Ca2PbZr3O9 (Pnma) / DFT-r2SCAN / volume: 13.3 Å³ per atom
CoCuSn4 (P4/mmm) / DFT-HSE06 / density of states within about 0.2 eV of the Fermi level: 0.310 states/eV per atom
ScMn2Al (P4mm) / DFT-r2SCAN / colour CIELAB (L*): 81 / colour CIELAB (a*): -4 / colour CIELAB (b*): 10 / colour CIELAB (C*): 11
ThFe2Al (Pmma) / DFT-r2SCAN / bulk modulus: 92 GPa
LaGa2Sn (P4/mmm) / DFT-r2SCAN / plasma frequency: 6.57 eV / rms Fermi velocity: 8.44 ×10⁵ m/s / resistivity times mean free path: 10.4 ×10⁻¹⁶ Ω m² / lowest plasma frequency: 6.46 eV / highest plasma frequency: 6.78 eV / resistivity times mean free path along best axis: 9.72 ×10⁻¹⁶ Ω m²
La3Pd5Si(101) slab (Imma), La-terminated, with La2Pd2 beneath / DFT-r2SCAN / work function: 2.55 eV
CsPaWO6 (Imma) / DFT-r2SCAN / volume: 17.8 Å³ per atom
Nb6FeBi2 (P-62m), -1.5% biaxial strain in the (11-20) plane / DFT-r2SCAN / density of states within about 0.2 eV of the Fermi level: 0.698 states/eV per atom / energy relative to the unstrained cell: 4.140 meV/atom / mean in-plane stress, positive in tension: -2.914 GPa
CaScNi2Al4 (Amm2), (010) surface, 4.0 Å film / DFT-PBEsol / density of states within about 0.2 eV of the Fermi level: 0.835 states/eV per atom
PdNb2S6 (C2/m) / r2SCAN+rVV10 / density of states within about 0.4 eV of the Fermi level: 0.132 states/eV per atom
NiPd5 (Cmmm) / DFT-r2SCAN / electrons per atom (filled shells, Ni 3d): 8.6 / band centre from the Fermi level (filled shells, Ni 3d): -2.08 eV / electrons per atom (filled shells, Pd 4d): 9.3 / band centre from the Fermi level (filled shells, Pd 4d): -2.75 eV
Na2O (P42/mnm) / DFT-r2SCAN / volume: 16.4 Å³ per atom; vs experiment: Na2O (Fm-3m): volume = 14.25 Å³/atom (diffraction)